{"formula": "Ca2Si3O8", "sg": "C2/m", "case": "+1% biaxial strain in the (001) plane, other dimensions held", "xc": "HSE06", "computed band gap E_g [eV]": 6.17}
{"formula": "FeGaAlRhO₆", "sg": "P3m1", "xc": "HSE06", "computed band gap E_g [eV]": 2.13}
{"formula": "Ruddlesden-Popper Ba₂SnO₄", "sg": "I4/mmm", "case": "under uniaxial strain of +2% in the [110] direction, other dimensions fixed", "xc": "r2SCAN", "computed band gap E_g [eV]": 3.30}
{"formula": "Ti₂Si₂O₇", "sg": "C2/m", "xc": "r2SCAN+rVV10", "computed band gap E_g [eV]": 1.02}
{"formula": "NaAgZnSnS4", "sg": "I-4", "case": "+3% biaxial strain in the (100) plane", "xc": "DD-r2SCANH", "computed band gap E_g [eV]": 2.33}
{"formula": "NaRaH3", "sg": "Pm-3m", "xc": "HSE06", "computed band gap E_g [eV]": 3.19}
{"formula": "GeS₂", "sg": "P4₂/nmc", "xc": "DD-r2SCANH with spin-orbit coupling", "computed band gap E_g [eV]": 2.71, "measured": "GeS2 (amorphous): optical gap = 3.07 eV (298 K, Tauc gap)"}
{"formula": "tetradymite-type Sb2SeTe2", "sg": "R-3m", "xc": "HISS+SOC", "remark": "doubtful: so small a gap may close between the k-points", "computed band gap E_g [eV]": 0.03, "measured": "band gap = 0.34 eV (296 K, optical transmission)"}
{"formula": "Pd₃Ag", "sg": "Cmmm", "xc": "rev-vdW-DF2", "computed band gap E_g [eV]": 0.00}
{"formula": "wolframite-type ScTaO4", "sg": "P2/c", "xc": "AM05", "computed band gap E_g [eV]": 4.10}
{"formula": "NbVAg₈", "sg": "Cmmm", "xc": "LDA", "computed band gap E_g [eV]": 0.00}
{"formula": "MgCuAgHfTe₄", "sg": "I4̄", "xc": "GW (G₀W₀@r2SCAN)", "computed band gap E_g [eV]": 1.84}
{"formula": "FeTiSbO6", "sg": "P42nm", "xc": "HSE06", "computed band gap E_g [eV]": 3.15}
{"formula": "Sr2Bi2O5", "sg": "Pnma", "xc": "HSE06", "computed band gap E_g [eV]": 3.20}
{"formula": "BaPdO₃", "sg": "P6₃/mmc", "xc": "DD-r2SCANH", "computed band gap E_g [eV]": 3.70}
{"formula": "SrZrO₂S", "sg": "P4mm", "xc": "PBE0-1/3", "computed band gap E_g [eV]": 5.53}